{"formula": "Ga2BAs2Sb", "sg": "I-4m2, No. 119", "xc": "r2SCAN", "density [g/cm³]": 5.468, "mean distance to the nearest neighbour [Å]": 2.357, "lattice constant a [Å]": 3.885, "lattice constant c [Å]": 16.97, "mean distance from the B site to its 4 nearest neighbours [Å]": 2.240}
{"formula": "FeO2 (iron dioxide)", "sg": "Pa-3, No. 205", "xc": "r2SCAN+U", "density [g/cm³]": 5.02, "energy above competing phases [meV/atom]": 328}
{"formula": "rhombohedral germanium telluride", "case": "P = 3 GPa", "xc": "PBEsol", "volume [Å³/atom]": 24.7, "experiment": "GeTe (Fm-3m) at ambient pressure: volume 27.27 Å³/atom (diffraction)"}
{"formula": "MgMo4B4(001) surface", "sg": "Pmmn, No. 59", "xc": "r2SCAN+rVV10", "surface energy [J/m2]": 0.83}
{"formula": "AlB2-type zirconium diboride", "xc": "PET-MAD-S 1.6 (machine-learned potential)", "volume [Å³/atom]": 10.3, "experiment": "volume 10.18 Å³/atom (diffraction)"}
{"formula": "TmScO3", "sg": "R32, No. 155", "xc": "r2SCAN", "formation energy [eV/atom]": -3.88}
{"formula": "Pd", "sg": "Fm-3m", "case": "+0.75% biaxial strain in the (001) plane", "xc": "r2SCAN", "resistivity from phonons at 300 K (in the basal plane) [μΩ cm]": 9.768, "resistivity from phonons at 300 K (along c) [μΩ cm]": 9.988, "electron-phonon coupling constant λ": 0.403, "electrons' mean free path at 300 K [nm]": 7.609, "experiment": "unstrained Pd (fcc, Fm-3m): resistivity 10.8 μΩ cm (273 K), resistivity 10.2 μΩ cm (298 K)"}
{"formula": "Ta3V", "sg": "Fm-3m, No. 225", "xc": "PBEsol", "bulk modulus [GPa]": 203}
{"formula": "GdNb3WC5", "sg": "R3m, No. 160", "xc": "r2SCAN", "volume [Å³/atom]": 11.8}
{"formula": "Pd4Au3Hg(110) surface", "sg": "Im-3m, No. 229", "xc": "RPBE", "adsorption energy of O by RPBE [eV]": 2.19}
{"formula": "LiN", "sg": "Immm, No. 71", "xc": "r2SCAN", "formation energy [eV/atom]": -0.38}
{"formula": "Pt2Al3", "sg": "P-3m1", "case": "-0.5% uniaxial strain along [0001]", "xc": "MEAM (force field)", "energy relative to the unstrained cell [meV/atom]": 0.309, "uniaxial stress, positive in tension [GPa]": -1.244}
{"formula": "LaCo8Si5", "sg": "I4/mcm, No. 140", "xc": "r2SCAN", "computed band gap [eV]": 0.00}
{"formula": "Ba2AcNbO6", "sg": "P2_1/c, No. 14", "xc": "HSE06 with spin-orbit coupling", "excess of the least direct gap over the band gap with spin-orbit coupling in HSE06 [eV]": 0.05}
{"formula": "RbMg2As2H", "sg": "I4mm, No. 107", "xc": "r2SCAN with independent particles and r2SCAN's gap", "electronic permittivity by independent particles": 6.48, "spread of the onset of absorption between polarisations [eV]": 0.44}
{"formula": "Dy3CdC", "sg": "Pm-3m, No. 221", "xc": "r2SCAN+rVV10", "formation energy [eV/atom]": -0.44}